Calculations on ISeTl<sub>3</sub> (No. 63) with r²SCAN+rVV10 yield a density of 7.63 g/cm³, an energy above competing phases of 82 meV/atom and a cohesive energy of 2.72 eV/atom.

With r²SCAN+rVV10, we obtain for NiSnS2Br2 (R-3m) (remark: the magnetic order is undecided) a largest atomic moment of 1.53 μB, a magnetisation of 0.17 T and a lead of parallel spins over the best other order of 0.0 meV per magnetic atom.

With r²SCAN, we obtain for CuIr (No. 187) a volume of 13.2 Å³ per atom.

Calculations on matlockite-type neodymium oxychloride with LDA (remark: 4f moments left out) yield a net magnetic moment of 0.00 μB per atom.

With PET-OMat, quasi-harmonic to first order (on a structure that the potential relaxed and DFT didn't), we obtain for erbium disilicate (No. 12) a mean linear thermal expansion at 300 K by a learned potential of 2.2 10⁻⁶/K, a mean linear thermal expansion from 300 to 1000 K by a learned potential of 3.4 10⁻⁶/K and a mean Grüneisen parameter at 300 K by a learned potential of 0.41. Measurements on it find a linear thermal expansion coefficient of 4.3 10⁻⁶/K (polycrystal, 295 to 1523 K, dilatometry up to 1250 °C).

With r²SCAN, we obtain for BiF<sub>5</sub>Hg<sub>2</sub> (No. 8) a volume of 17.7 Å³ per atom.

Calculations on In<sub>4</sub>Lu<sub>5</sub>Ni<sub>2</sub> (No. 55) with r²SCAN yield a net magnetic moment of 0.00 μB per atom.

Calculations on hcp magnesium (at 0.5 GPa) with PBEsol (remark: doubtful) yield a thermal expansion coefficient along the c axis at 300 K of 25.89 10⁻⁶/K. Experiment gives Mg (P63/mmc) at ambient pressure a linear thermal expansion coefficient of 26 10⁻⁶/K (along c, 293 K).

With r²SCAN+U+rVV10, we obtain for iron oxyhydroxide (No. 36) a calculated band gap of 2.31 eV.

With r²SCAN, we obtain for CoH<sub>6</sub>Y (No. 166) a density of 4.35 g/cm³ and a cohesive energy of 3.26 eV/atom.

Calculations on rock-salt TiN (Fm-3m) (-2.4% uniaxial strain along [110]) with GFN1-xTB (tight binding) yield a lowest optical phonon at the zone centre (negative if imaginary) of 267.1 cm⁻¹.

Calculations on CuLiS (No. 146) with HSE06 yield a calculated least direct gap of 2.92 eV, a density of 3.70 g/cm³ and an energy above competing phases of 21 meV/atom.